LaCuTeSe (space group P21/c) by r2SCAN+rVV10 -> electron mass (at 19° from the normal to the ab plane) 0.22 m_e, electron mass (along b) 0.46 m_e, electron mass (at 19° from a) 1.8 m_e
In₅BP₅Sb (space group Pmm2) by MACE-MPA-0 (machine-learned potential) -> energy of formation -0.01 eV/atom
CuCrO₄ (space group Cmcm) by r2SCAN+U -> lowest optical vibration at Γ 103 cm⁻¹
In0.4375Al0.5625P/Al0.25Ga0.75As0.6875P0.3125 on In0.75Ga0.25P(001) by HSE06 with spin–orbit coupling -> hole barrier from the first layer into the second -0.564 eV, calculated first layer's gap 1.948 eV, calculated second layer's gap 1.527 eV
LaInTe (space group P4/nmm) by phonons alone in r2SCAN, at 300 K -> mean free path of electrons at 300 K in r2SCAN 2.3 nm
Na₄PbF₆ (space group Cmcm) by DFT (r2SCAN) -> nearest neighbours (Na–F) 2.21 Å, nearest neighbours (Pb–F) 2.42 Å
In₃SbTe₂ (space group I4/mmm) by DFT (r2SCAN) -> lowest optical phonon at the zone centre (negative if imaginary) 30.43 cm⁻¹
Co2Zn2N (space group P4/mmm), face: (0 0 1) by a learned potential, on slabs that it relaxed and DFT didn't -> mean surface energy of the equilibrium shape, from slabs that a learned potential relaxed and DFT didn't 1.05 J/m², share of the equilibrium shape on its main form of face, from slabs that a learned potential relaxed and DFT didn't 23 %, flatness of the equilibrium shape, from slabs that a learned potential relaxed and DFT didn't 1.31, elongation of the equilibrium shape, from slabs that a learned potential relaxed and DFT didn't 1, sphericity of the equilibrium shape, from slabs that a learned potential relaxed and DFT didn't 0.95, share of the equilibrium shape on {001}, from slabs that a learned potential relaxed and DFT didn't 23 %
F-43m ZnSe(110) on Fm-3m PbSe(100) by r2SCAN+rVV10 -> work of separation 0.30 J/m², shortest distance across 2.50 Å, interface dipole 0.57 eV
Cr₂Ti₃Nb(PO₄)₆ (space group P1) by r2SCAN+U -> net moment 0.00 μB/atom
Y3VO6 (space group R-3), (01-12) surface, on: cation by r2SCAN+U (remark: with the H2O split) -> adsorption energy of H2O on a metal or metalloid ion -2.88 eV, adsorption energy of CO on a metal or metalloid ion less that of H2O 2.21 eV
PtSi(100)/SrO(100) by r2SCAN+rVV10 -> shortest distance across 1.68 Å, interface dipole 4.20 eV
Nb₂O₅-TeO₂ glass (molar ratio 20.5:79.5) by DFT (r2SCAN) (remark: a learned potential made the glass) -> static dielectric constant 24.972
Mg₁₁Ir₄In₉ (space group Cmmm) by DFT (r2SCAN) -> states at Fermi level with spin-orbit coupling 0.34 per eV per atom
Li₁₁GeAs₅ (space group Cm) by DFT (r2SCAN) -> states at the Fermi level per eV per atom of its element (Ge 4s) 0.017, states at the Fermi level per eV per atom of its element (Ge 4p) 0.022, states at the Fermi level per eV per atom of its element (As 4s) 0.002, states at the Fermi level per eV per atom of its element (As 4p) 0.056
YAuSi (space group P6̄2m) by PET-OMat-S (machine-learned potential) -> shear modulus (Hill average) 42.03 GPa, Young's modulus (Hill average) 110.2 GPa, elastic constant C11 141.8 GPa, elastic constant C12 61.18 GPa, elastic constant C13 81.99 GPa, elastic constant C33 145.6 GPa
C54 TiSi₂ (space group Fddd) by rev-vdW-DF2 -> isotropic shear modulus 113 GPa, isotropic Young's modulus 268 GPa, isotropic Poisson's ratio 0.187, elastic constant C11 309 GPa, elastic constant C12 28.0 GPa, elastic constant C13 84.5 GPa; vs expt.: shear modulus = 115 GPa, Young's modulus = 258.9 GPa (293 K), Poisson's ratio = 0.188 (single crystal, Hill average of Nakamura's measured elastic constants)
Ca₂Ag₃Sn₂ (space group C2/m) by DFT (r2SCAN) -> resistivity times mean free path along worst axis 50.5 ×10⁻¹⁶ Ω m²
LuYO₂(O₂) (space group Cm) by hybrid DFT (HSE06) -> energy of formation -3.04 eV/atom
LuHf₂N₂ (space group R3̄m) by DFT (r2SCAN) -> bulk modulus 192 GPa
FeCo₂Ir₉ (space group P4/mmm) by r2SCAN with spin–orbit coupling -> magnetic anisotropy constant 3.58 MJ/m³, magnetic anisotropy energy 1.2 meV per magnetic atom
In₄AlP₄Sb (space group Imm2), +3% isotropic strain within the (001) plane by LAK -> volume 28.0 Å³/atom
KNiAsO₄·H₂O (space group Pmn2₁) by hybrid DFT (HSE06) -> sizes of the largest moments within atomic spheres (Ni) 1.72 μB
Fe₃Co₃Ni₂ (space group Immm) by DFT (r2SCAN) -> energy of formation -0.14 eV/atom